{"compound": "trigonal LiBaPuBr₆", "space_group": "P3̄1c, trigonal", "method": "r²SCAN+U", "E_form [eV per atom]": -2.08}
{"compound": "orthorhombic SrAg₃In₃", "space_group": "Pmmn, orthorhombic", "method": "r²SCAN", "perceptual lightness L*": 84, "colour parameter a*": 3, "CIE b*": 0.00, "CIELAB chroma C*": 3}
{"compound": "hexagonal NbNiZn", "space_group": "P6₃/mmc, hexagonal", "method": "r²SCAN", "unscreened intraband plasma energy [eV]": 4.73, "smallest principal Drude plasma energy ħω_p [eV]": 2.82, "lowest plasmon frequency [eV]": 16.94, "−ε′/ε″ (633 nm)": 0.12, "total solar absorptance of an opaque surface [%]": 37, "luminous transmittance T_lum for a 10 nm thin film [%]": 14}
{"compound": "monoclinic NiSn₆Bi", "space_group": "C2/m, monoclinic", "method": "r²SCAN", "V_zz at the Bi nucleus [×10²¹ V/m²]": 24.6, "Bi quadrupolar asymmetry parameter η_Q": 0.61, "size of the Bi NMR quadrupolar coupling C_Q [MHz]": 251, "max. NQR freq. (Bi) [MHz]": 40.6}
{"compound": "monoclinic AuSiAs", "space_group": "C2, monoclinic", "method": "r²SCAN", "remark": "signs depend on the cell's orientation", "piezoelectric charge coefficient d34 [pC/N]": 1.9, "piezoelectric charge coefficient d36 [pC/N]": -10.8}
{"compound": "tetragonal Ag₂BeSiTe₄", "space_group": "I4̄, tetragonal", "method": "r²SCAN+rVV10", "splitting of the top two valence bands [eV]": 0.17}
{"compound": "ZrO2", "space_group": "Pca21", "lab value": "a = 5.26, b = 5.068, c = 5.077 Å (diffraction, on the paper's own axes); ZrO2 (phase not stated): density = 6.1 g/cm³ (structural zirconia ceramic)", "method": "r²SCAN", "calculated density [g/cm3]": 5.986, "mean nearest-neighbour distance [Å]": 2.068, "a-axis length [Å]": 5.287, "b-axis lattice constant [Å]": 5.073, "c lattice constant [Å]": 5.098, "average bond length from Zr to its 7 closest atoms [Å]": 2.166}
{"compound": "rhombohedral K₃B₆O₁₀Br", "space_group": "R3m, rhombohedral", "system": "Se at the Br position (SeBr)", "method": "r²SCAN with HSE06 band edges", "ZPL (h⁺ capture at q = -1) [eV]": 3.35, "relaxation energy E_rel (hole capture, initial charge -1) [eV]": 0.74, "mean phonon energy ħω for hole capture at q = -1 [meV]": 51, "lower bound to the Huang-Rhys S factor for hole capture at a centre in charge state -1": 14.6, "classical activation barrier to radiationless hole capture at a centre of charge -1 [eV]": 2.29, "emission maximum assuming radiative hole capture by a center of charge -1 [eV]": 2.61}
{"compound": "Ba2Pt3InSn4", "space_group": "P-4m2", "method": "r²SCAN", "Re ε_r at 633 nm wavelength": -6.1, "imaginary relative permittivity (2nk) at 633 nm": 17}
{"compound": "ZrSeS", "space_group": "P3m1", "method": "r²SCAN+rVV10", "Zr c-axis RMS displacement at 298 K [Å]": 0.129, "u_rms,⊥c(Zr, 298 K) [Å]": 0.081, "Se c-axis RMS displacement at 298 K [Å]": 0.101, "u_rms,⊥c(Se, 298 K) [Å]": 0.091, "S c-axis RMS displacement at 298 K [Å]": 0.102, "u_rms,⊥c(S, 298 K) [Å]": 0.090}
{"compound": "rhombohedral Ca₃CdBr₈", "space_group": "R3̄m, rhombohedral", "method": "r²SCAN+rVV10", "d_NN(Cd–Br) [Å]": 2.82, "d_NN(Ca–Br) [Å]": 2.88}
{"compound": "cubic La₆Pt₁₃Zn₄", "space_group": "Im3̄m, cubic", "method": "r²SCAN", "σ_abs/V for a small spherical nanoparticle in water at λ = 400–700 nm [μm²/μm³]": 16, "σ_abs/V for a small spherical nanoparticle in water at λ = 700–1350 nm [μm²/μm³]": 5.1}
{"compound": "monoclinic Co₂Ir", "space_group": "C2/m, monoclinic", "method": "r²SCAN", "Co 3d contribution to N(E_F) in states per eV per Co atom": 0.79, "Ir 5d contribution to N(E_F) in states per eV per Ir atom": 0.66}
{"compound": "1T-titanium disulfide", "method": "Meep, on r²SCAN", "WGP ER (λ = 248 nm) [dB]": 32.4, "wire-grid transmission for the passed polarisation at 248 nm [%]": 46}
{"compound": "orthorhombic Ba₄AsCl₅", "space_group": "Immm, orthorhombic", "method": "r²SCAN+rVV10", "density of states effective mass for electrons [mₑ]": 1.1, "CB effective density of states at room temperature [cm^-3]": 2.9e+19, "energy distance from the lowest conduction band to the next [eV]": 0.69, "effective mass (holes) [mₑ]": 3.7, "hole density-of-states effective mass [mₑ]": 7.0, "N_v at room temperature [cm^-3]": 4.6e+20}
{"compound": "C4H14MoN2S4", "space_group": "P-1", "lab value": "volume = 11.95 Å³/atom (293 K, diffraction)", "method": "r²SCAN+rVV10", "volume per atom [Å^3/atom]": 11.6}
{"compound": "tetragonal Y₂Hf₂O₅Se₂", "space_group": "I4/mmm, tetragonal", "method": "r²SCAN", "m_n* parallel to the (001) plane [mₑ]": 0.49, "c-axis electron effective mass [mₑ]": 48}
{"compound": "tetragonal Ca₂Cu₆P₅", "space_group": "I4/mmm, tetragonal", "method": "r²SCAN+D3(BJ)", "DOS within ~0.4 eV of E_F [states/eV per atom]": 0.191}
{"compound": "a-(SiO₂)₀.₅₇₁(Al₂O₃)₀.₂₁₄(P₂O₅)₀.₂₁₄", "method": "r²SCAN+rVV10", "remark": "a learned potential made the glass", "harmonic heat capacity at 100 K [kJ/(kg K)]": 0.266, "harmonic heat capacity at 150 K [kJ/(kg K)]": 0.416, "harmonic heat capacity at 200 K [kJ/(kg K)]": 0.544, "harmonic heat capacity at 250 K [kJ/(kg K)]": 0.651, "harmonic heat capacity at room temperature [kJ/(kg K)]": 0.740, "harmonic heat capacity at 400 K [kJ/(kg K)]": 0.876}
{"compound": "orthorhombic ordered Zr₁.₅Ti₀.₅In", "space_group": "Cmmm, orthorhombic", "method": "r²SCAN", "spectral extent of optical hyperbolicity [eV]": 0.00, "mean ε2 over 800–2500 nm (interband only, no Drude term)": 43}
{"compound": "K3Tl3MgBr8", "space_group": "R-3m", "method": "r²SCAN+rVV10 shifted to the HSE06 gap", "n_o(589 nm)": 1.86, "refractive index n in the crystallographic c direction at λ = 589 nm": 1.91}
{"compound": "tetragonal NbRhAu", "space_group": "I4mm, tetragonal", "method": "HSE12s", "calculated electronic band gap [eV]": 0.00}
{"compound": "PtIn", "space_group": "C2/m", "method": "r²SCAN", "d_NN(Pt–In) [Å]": 2.66}
{"compound": "Ba2ZnCd3Al2Si2", "space_group": "C2", "method": "r²SCAN", "calculated density [g/cm3]": 5.475, "mean nearest-neighbour distance [Å]": 2.807, "a-axis length [Å]": 6.529, "b-axis lattice constant [Å]": 11.23, "c lattice constant [Å]": 6.516, "lattice parameter β (conventional cell) [°]": 90.05}